Calculated properties

Calculations on rhombohedral Al₄PBiSb₂ (space group R3m, no. 160) with PET-MAD-S 1.6 (machine-learned potential) yield a bulk modulus of 55 GPa. With r2SCAN+rVV10, we obtain for YCuSe2 (space group P3m1) a bulk modulus of 71 GPa. With MACE-MPA-0 (machine-learned potential), we obtain for rhombohedral In₂Zn₂O₅ (space group R3m, no. 160) a bulk modulus of 134 GPa. With DFT (r2SCAN), we obtain for orthorhombic Pd₂Sr₃P₃ (space group Cmcm, no. 63) a bulk modulus of 68 GPa. With DFT (r2SCAN), we obtain for monoclinic Ti₆As₂O (space group C2/m, no. 12) a bulk modulus of 158 GPa. Calculations on tetragonal NiCoSrP₂ (space group I-4m2, no. 119) with DFT (r2SCAN) yield a bulk modulus of 88 GPa. With PET-MAD, Reuss's bound at 300 K, on a structure that the potential relaxed and DFT didn't, we obtain for orthorhombic Ga₄Bi₂O₉ (space group Pbam, no. 55) a bulk modulus of 92 GPa. Experimentally, it has a bulk modulus of 102 GPa (synchrotron powder XRD in diamond anvil cell). Calculations on rhombohedral GaAg₃Y₄ (space group R-3m, no. 166) with DFT (r2SCAN) yield a bulk modulus of 72 GPa. Calculations on hexagonal Ir₁₉La₅P₁₂ (space group P-62m, no. 189) with DFT (r2SCAN) yield a bulk modulus of 217 GPa. Calculations on monoclinic Cs₃HS₂O₈ (space group C2/m, no. 12) with DFT (r2SCAN) yield a bulk modulus of 23 GPa. With PET-OMat-S (machine-learned potential), we obtain for rhombohedral NiPdCo₃ (space group R3m, no. 160) a bulk modulus of 186 GPa. Calculations on hexagonal Ir₆CrV (space group P-6m2, no. 187) with DFT (r2SCAN) yield a bulk modulus of 328 GPa. With r2SCAN+rVV10, we obtain for Ba2Se3S (space group P1) a bulk modulus of 36 GPa. Calculations on rhombohedral LuLiS₂ (space group R-3m, no. 166) with DFT (r2SCAN) yield a bulk modulus of 54 GPa. Calculations on hexagonal AuBaAs (space group P6₃/mmc, no. 194) with r2SCAN+rVV10 yield a bulk modulus of 61 GPa. Calculations on tetragonal ZnRhZr₂ (space group P4/mmm, no. 123) with DFT (r2SCAN) yield a bulk modulus of 140 GPa. Calculations on Bi3IrO7 (space group Cmcm) with DFT (r2SCAN) yield a bulk modulus of 150 GPa. Calculations on Sr2ScInSe5 (space group Cmc21) with r2SCAN+rVV10 yield a bulk modulus of 45 GPa. With DFT (r2SCAN), we obtain for orthorhombic SnIrY (space group Pnma, no. 62) a bulk modulus of 129 GPa. With HISS, we obtain for rhombohedral RhAgS₂ (space group R-3m, no. 166) a bulk modulus of 103 GPa. With DFT (r2SCAN), we obtain for Ba3Ta5O15 (space group P4/mbm) a bulk modulus of 188 GPa. With DFT (r2SCAN), we obtain for Y2Co2Ru (space group C2/c) a bulk modulus of 100 GPa. With DFT (r2SCAN), we obtain for rhombohedral Zn₆Ti (space group R-3m, no. 166) a bulk modulus of 94 GPa. With DFT (r2SCAN), we obtain for ScTiIrZn (space group F-43m) a bulk modulus of 148 GPa.